r²SCAN predicts that tetragonal indium tin tantalum oxide (InSnTaO₆) (#102) (temperature: 300) has a max. principal κL (300 K, BTE, r2SCAN) of 17.26 W m-1 K-1, an isotopically pure average lattice thermal conductivity at 300 K (r2SCAN, BTE) of 16.83 W m-1 K-1, a proportion of heat-carrying phonon scattering due to four-phonon interactions in an r2SCAN BTE calculation at 300 K of 4.3 %, a thermal-conductivity-weighted median phonon mean free path at 300 K from r2SCAN BTE calculations of 64.0 nm, a lattice thermal conductivity along the a axis at 300 K from the Boltzmann transport equation with r2SCAN of 16.42 W m-1 K-1 and a lattice thermal conductivity along the b axis at 300 K (BTE, r2SCAN) of 16.42 W m-1 K-1.

r²SCAN predicts that TlY3O6 (R-3) has a max. principal κL (300 K, BTE, r2SCAN) of 7.26 W m-1 K-1.

r²SCAN+rVV10 gives monoclinic sodium indium sulfide (Na₅InS₄) (#11) a max. principal κL (300 K, BTE, r2SCAN) of 1.12 W m-1 K-1.

r²SCAN gives GaGe6As (I-42m) (temperature: 300) a max. principal κL (300 K, BTE, r2SCAN) of 36.15 W m-1 K-1, an isotopically pure average lattice thermal conductivity at 300 K (r2SCAN, BTE) of 38.00 W m-1 K-1, a proportion of heat-carrying phonon scattering due to four-phonon interactions in an r2SCAN BTE calculation at 300 K of 8.0 %, a thermal-conductivity-weighted median phonon mean free path at 300 K from r2SCAN BTE calculations of 223.2 nm, a lattice thermal conductivity along the a axis at 300 K from the Boltzmann transport equation with r2SCAN of 36.15 W m-1 K-1 and a lattice thermal conductivity along the b axis at 300 K (BTE, r2SCAN) of 36.15 W m-1 K-1.

r²SCAN predicts that Rb2LaCl5 (Pnma) has a max. principal κL (300 K, BTE, r2SCAN) of 0.71 W m-1 K-1.

r²SCAN gives triclinic potassium thorium oxide (K₄ThO₄) (#2) (temperature: 300) a max. principal κL (300 K, BTE, r2SCAN) of 1.34 W m-1 K-1, an isotopically pure average lattice thermal conductivity at 300 K (r2SCAN, BTE) of 1.17 W m-1 K-1, a proportion of heat-carrying phonon scattering due to four-phonon interactions in an r2SCAN BTE calculation at 300 K of 11.3 %, a thermal-conductivity-weighted median phonon mean free path at 300 K from r2SCAN BTE calculations of 15.7 nm, a lattice thermal conductivity along the a axis at 300 K from the Boltzmann transport equation with r2SCAN of 1.19 W m-1 K-1 and a lattice thermal conductivity along the b axis at 300 K (BTE, r2SCAN) of 1.19 W m-1 K-1.

r²SCAN predicts that orthorhombic La₆BO₆N₃ (#36) (temperature: 300) has a max. principal κL (300 K, BTE, r2SCAN) of 2.59 W m-1 K-1, an isotopically pure average lattice thermal conductivity at 300 K (r2SCAN, BTE) of 2.09 W m-1 K-1, a proportion of heat-carrying phonon scattering due to four-phonon interactions in an r2SCAN BTE calculation at 300 K of 12.8 %, a thermal-conductivity-weighted median phonon mean free path at 300 K from r2SCAN BTE calculations of 7.3 nm, a lattice thermal conductivity along the a axis at 300 K from the Boltzmann transport equation with r2SCAN of 2.59 W m-1 K-1 and a lattice thermal conductivity along the b axis at 300 K (BTE, r2SCAN) of 1.97 W m-1 K-1.

r²SCAN gives TlPb6BiNiSi6O21 (R3c) (temperature: 300) (remark: without scattering by spins) a max. principal κL (300 K, BTE, r2SCAN) of 0.91 W m-1 K-1, an isotopically pure average lattice thermal conductivity at 300 K (r2SCAN, BTE) of 0.71 W m-1 K-1, a lattice thermal conductivity along the a axis at 300 K from the Boltzmann transport equation with r2SCAN of 0.61 W m-1 K-1, a lattice thermal conductivity along the b axis at 300 K (BTE, r2SCAN) of 0.61 W m-1 K-1 and a κph ∥ c (300 K, BTE, r2SCAN) of 0.91 W m-1 K-1.

r²SCAN gives Li3VS4 (P-43m) a max. principal κL (300 K, BTE, r2SCAN) of 2.53 W m-1 K-1.

r²SCAN predicts that rhombohedral lanthanum osmium iridium antimonide (LaOs₃IrSb₁₂) (#148) (temperature: 300) has a max. principal κL (300 K, BTE, r2SCAN) of 2.01 W m-1 K-1, an isotopically pure average lattice thermal conductivity at 300 K (r2SCAN, BTE) of 2.01 W m-1 K-1, a four-phonon contribution to the total scattering rate of heat-carrying phonons at 300 K (r2SCAN) of 20 %, a thermal-conductivity-weighted median phonon mean free path at 300 K from r2SCAN BTE calculations of 9.6 nm, a lattice thermal conductivity along the a axis at 300 K from the Boltzmann transport equation with r2SCAN of 2.01 W m-1 K-1 and a lattice thermal conductivity along the b axis at 300 K (BTE, r2SCAN) of 2.01 W m-1 K-1.

r²SCAN gives monoclinic tungsten(IV) oxide (#4) (temperature: 300) a max. principal κL (300 K, BTE, r2SCAN) of 33.98 W m-1 K-1, an isotopically pure average lattice thermal conductivity at 300 K (r2SCAN, BTE) of 29.19 W m-1 K-1, a proportion of heat-carrying phonon scattering due to four-phonon interactions in an r2SCAN BTE calculation at 300 K of 1.4 %, a thermal-conductivity-weighted median phonon mean free path at 300 K from r2SCAN BTE calculations of 145.4 nm, a lattice thermal conductivity along the a axis at 300 K from the Boltzmann transport equation with r2SCAN of 33.81 W m-1 K-1 and a lattice thermal conductivity along the b axis at 300 K (BTE, r2SCAN) of 24.26 W m-1 K-1.

r²SCAN gives chalcopyrite zinc silicon diarsenide (#122) (temperature: 300) a max. principal κL (300 K, BTE, r2SCAN) of 22.58 W m-1 K-1, an isotopically pure average lattice thermal conductivity at 300 K (r2SCAN, BTE) of 22.92 W m-1 K-1, a proportion of heat-carrying phonon scattering due to four-phonon interactions in an r2SCAN BTE calculation at 300 K of 9.2 %, a thermal-conductivity-weighted median phonon mean free path at 300 K from r2SCAN BTE calculations of 255.7 nm, a lattice thermal conductivity along the a axis at 300 K from the Boltzmann transport equation with r2SCAN of 22.58 W m-1 K-1 and a lattice thermal conductivity along the b axis at 300 K (BTE, r2SCAN) of 22.58 W m-1 K-1. In experiments on it, the thermal conductivity is 14 W/(m K) (300 K).

r²SCAN+rVV10 gives rhombohedral CrBS₃ (#167) (temperature: 300) (remark: without scattering by spins) a max. principal κL (300 K, BTE, r2SCAN) of 18.23 W m-1 K-1, an isotopically pure average lattice thermal conductivity at 300 K (r2SCAN, BTE) of 17.86 W m-1 K-1, a lattice thermal conductivity along the a axis at 300 K from the Boltzmann transport equation with r2SCAN of 16.96 W m-1 K-1, a lattice thermal conductivity along the b axis at 300 K (BTE, r2SCAN) of 16.96 W m-1 K-1 and a κph ∥ c (300 K, BTE, r2SCAN) of 18.23 W m-1 K-1.

r²SCAN predicts that tetragonal copper zinc gallium sulfide (CuZn₂GaS₄) (#121) (temperature: 300) has a max. principal κL (300 K, BTE, r2SCAN) of 16.11 W m-1 K-1, an isotopically pure average lattice thermal conductivity at 300 K (r2SCAN, BTE) of 16.27 W m-1 K-1, a proportion of heat-carrying phonon scattering due to four-phonon interactions in an r2SCAN BTE calculation at 300 K of 14.0 %, a thermal-conductivity-weighted median phonon mean free path at 300 K from r2SCAN BTE calculations of 304.0 nm, a lattice thermal conductivity along the a axis at 300 K from the Boltzmann transport equation with r2SCAN of 16.11 W m-1 K-1 and a lattice thermal conductivity along the b axis at 300 K (BTE, r2SCAN) of 16.11 W m-1 K-1.

r²SCAN gives YNb3O6 (P-62m) (temperature: 300) a max. principal κL (300 K, BTE, r2SCAN) of 40.85 W m-1 K-1, an isotopically pure average lattice thermal conductivity at 300 K (r2SCAN, BTE) of 32.71 W m-1 K-1, a proportion of heat-carrying phonon scattering due to four-phonon interactions in an r2SCAN BTE calculation at 300 K of 2.4 %, a thermal-conductivity-weighted median phonon mean free path at 300 K from r2SCAN BTE calculations of 55.3 nm, a lattice thermal conductivity along the a axis at 300 K from the Boltzmann transport equation with r2SCAN of 40.85 W m-1 K-1 and a lattice thermal conductivity along the b axis at 300 K (BTE, r2SCAN) of 40.85 W m-1 K-1.

r²SCAN gives hexagonal zinc tungsten nitride (ZnWN₂) (#194) a max. principal κL (300 K, BTE, r2SCAN) of 22.28 W m-1 K-1.

r²SCAN+rVV10 gives ZnBeTe2 (I-42d) (temperature: 300) a max. principal κL (300 K, BTE, r2SCAN) of 17.21 W m-1 K-1, an isotopically pure average lattice thermal conductivity at 300 K (r2SCAN, BTE) of 17.78 W m-1 K-1, a proportion of heat-carrying phonon scattering due to four-phonon interactions in an r2SCAN BTE calculation at 300 K of 9.4 %, a thermal-conductivity-weighted median phonon mean free path at 300 K from r2SCAN BTE calculations of 205.1 nm, a lattice thermal conductivity along the a axis at 300 K from the Boltzmann transport equation with r2SCAN of 17.21 W m-1 K-1 and a lattice thermal conductivity along the b axis at 300 K (BTE, r2SCAN) of 17.21 W m-1 K-1.

r²SCAN+rVV10 gives trigonal potassium gallium tin phosphide (KGa₃SnP₄) (#156) (temperature: 300) a max. principal κL (300 K, BTE, r2SCAN) of 14.13 W m-1 K-1, an isotopically pure average lattice thermal conductivity at 300 K (r2SCAN, BTE) of 11.14 W m-1 K-1, a proportion of heat-carrying phonon scattering due to four-phonon interactions in an r2SCAN BTE calculation at 300 K of 12.7 %, a thermal-conductivity-weighted median phonon mean free path at 300 K from r2SCAN BTE calculations of 48.0 nm, a lattice thermal conductivity along the a axis at 300 K from the Boltzmann transport equation with r2SCAN of 14.13 W m-1 K-1 and a lattice thermal conductivity along the b axis at 300 K (BTE, r2SCAN) of 14.13 W m-1 K-1.

r²SCAN predicts that tetragonal titanium tin oxide (TiSn₂O₄) (#135) has a max. principal κL (300 K, BTE, r2SCAN) of 5.74 W m-1 K-1.

r²SCAN+rVV10 gives triclinic bismuth oxide (Bi₄O₇) (#2) a max. principal κL (300 K, BTE, r2SCAN) of 1.65 W m-1 K-1.

r²SCAN predicts that beta-Sr2SiO4 (P21/c) has a max. principal κL (300 K, BTE, r2SCAN) of 2.36 W m-1 K-1.

r²SCAN gives orthorhombic magnesium cadmium selenide (Mg₃CdSe₄) (#31) (temperature: 300) a max. principal κL (300 K, BTE, r2SCAN) of 7.36 W m-1 K-1, an isotopically pure average lattice thermal conductivity at 300 K (r2SCAN, BTE) of 6.94 W m-1 K-1, a proportion of heat-carrying phonon scattering due to four-phonon interactions in an r2SCAN BTE calculation at 300 K of 14.2 %, a thermal-conductivity-weighted median phonon mean free path at 300 K from r2SCAN BTE calculations of 117.5 nm, a lattice thermal conductivity along the a axis at 300 K from the Boltzmann transport equation with r2SCAN of 6.75 W m-1 K-1 and a lattice thermal conductivity along the b axis at 300 K (BTE, r2SCAN) of 5.90 W m-1 K-1.

r²SCAN gives Li2Be2AsP (P4/nmm) (temperature: 300) a max. principal κL (300 K, BTE, r2SCAN) of 9.12 W m-1 K-1, an isotopically pure average lattice thermal conductivity at 300 K (r2SCAN, BTE) of 6.95 W m-1 K-1, a proportion of heat-carrying phonon scattering due to four-phonon interactions in an r2SCAN BTE calculation at 300 K of 9.9 %, a thermal-conductivity-weighted median phonon mean free path at 300 K from r2SCAN BTE calculations of 14.1 nm, a lattice thermal conductivity along the a axis at 300 K from the Boltzmann transport equation with r2SCAN of 9.12 W m-1 K-1 and a lattice thermal conductivity along the b axis at 300 K (BTE, r2SCAN) of 9.12 W m-1 K-1.

r²SCAN predicts that tetragonal cadmium zinc oxide (CdZnO₂) (#122) (temperature: 300) has a max. principal κL (300 K, BTE, r2SCAN) of 11.20 W m-1 K-1, an isotopically pure average lattice thermal conductivity at 300 K (r2SCAN, BTE) of 11.12 W m-1 K-1, a proportion of heat-carrying phonon scattering due to four-phonon interactions in an r2SCAN BTE calculation at 300 K of 12.7 %, a thermal-conductivity-weighted median phonon mean free path at 300 K from r2SCAN BTE calculations of 48.7 nm, a lattice thermal conductivity along the a axis at 300 K from the Boltzmann transport equation with r2SCAN of 11.20 W m-1 K-1 and a lattice thermal conductivity along the b axis at 300 K (BTE, r2SCAN) of 11.20 W m-1 K-1.